DFT results

GGA-PBEsol gives TaTi₂ (No. 227) a magnetization M of 0.5 Bohr magnetons per atom.
LDA gives HfTi2Se6 (P-31m) an electronic DOS in a window of about ±0.4 eV centered on the Fermi energy of 0.342 states/eV per atom.
RPBE gives a TiPt₆In₂(0001) slab (No. 164) (slab: large) a RPBE adsorption energy of H of -0.38 eV, a DFT-RPBE CO adsorption energy of -1.30 eV and a RPBE adsorption energy of H relative to that of CO of 0.93 eV.
r2SCAN+rVV10 with the gap of HSE06, with independent particles predicts that ordered Hg₀.₅Cd₀.₅AsP (No. 5) (gap: HSE06, wavelength: 365, period: 100, width: 27, height: 150) has a film n at 365 nm of 3.83 and an Im(ñ) of the film at 365 nm of 2.66.
LDA gives HgZn₂Te₃ (No. 44) (remark: doubtful: it includes the strain energy of another functional's geometry) a heat of formation of -0.3 eV/atom.
r2SCAN+U predicts that Sr2MnPtO6 (I4/m) has an unscreened free-electron (Drude) plasma energy of 2.38 eV, a minimum unscreened plasma energy over polarizations of 1.08 eV, a solar absorptance at zero transmittance of 66 %, a VLT (10 nm film) of 63 %, a bandwidth of hyperbolic dispersion of 0.53 eV and an interband ε2 averaged over 800–2500 nm of 7.0.
r2SCAN+rVV10 gives Ba3PI2 (C2/m) a 5p-projected electron count per Ba site in the occupied bands of 6.0, a barycentre of the filled part of the Ba 5p band referenced to the Fermi energy of -14.77 eV, a 3p-projected electron count per P site in the occupied bands of 5.0, a barycentre of the filled part of the P 3p band referenced to the Fermi energy of -2.28 eV, a 5p-projected electron count per I site in the occupied bands of 5.7 and a barycentre of the filled part of the I 5p band referenced to the Fermi energy of -5.52 eV.
HSE predicts that Bi₃SbS₃ (No. 11) ((100) biaxial strain, ε = -1%) has a calculated Eg^dir of 1.131 eV.
r2SCAN+rVV10 gives C₄H₆N₈O₈ (No. 4) a conduction-band effective mass of 27.00 m₀.
r²SCAN gives Sc₄FePt₃ (No. 123) a ρλ along the worst axis of 17.6 ×10⁻¹⁶ Ω m² and a spin polarization P of the electric current of 29 %.
r²SCAN predicts that LaSc (No. 123) has an imaginary part of the interband dielectric function at 0.5 eV of 48, an imaginary part of the interband dielectric function at 0.75 eV of 44, an imaginary part of the interband dielectric function at 1 eV of 39, an imaginary part of the interband dielectric function at 1.25 eV of 33, an imaginary part of the interband dielectric function at 1.5 eV of 25 and an imaginary part of the interband dielectric function at 2 eV of 19.
r²SCAN predicts that Cu₄SiP₈ (No. 88) has an effective mass of conduction electrons within the a–b plane of 0.46 m₀ and an electron effective mass along c of 0.40 m₀.
r2SCAN+rVV10 with HSE06 band edges gives antisite aluminum on the terbium sublattice (Al_Tb) in Sr₂TbAlSe₅ (No. 36) (in the growth limit that most favours this defect) an E_form (EF at midgap) of 0.73 eV.
HSE predicts that the silicon self-interstitial (Siᵢ) in delta′-strontium metasilicate (remark: further charges may be stable) has a (+4/+2) thermodynamic transition level above the valence band edge of 2.90 eV, a (+4/+2) thermodynamic transition level below the conduction band edge of 3.61 eV, a (+2/0) thermodynamic transition level above the valence band edge of 4.45 eV, a (+2/0) thermodynamic transition level below the conduction band edge of 2.06 eV, a (0/−2) thermodynamic transition level above the valence band edge of 4.83 eV and a (0/−2) thermodynamic transition level below the conduction band edge of 1.68 eV.
When AgSbS2 (C2/c) is measured, the volume is 23.17 Å³/atom (diffraction). PET-MAD-S 1.6 (machine-learned potential) predicts that silver antimony sulfide (AgSbS₂) (No. 62) has a mean atomic volume of 24 Å^3/atom.
r2SCAN+rVV10 predicts that C₁₅H₁₉AuClN₃O (No. 2) has a distance to the convex hull of 184 meV per atom, an energy of cohesion of 4.69 eV/atom, a crystal density of 2.22 g cm⁻³ and a DFT+SOC formation energy of -0.132 eV/atom.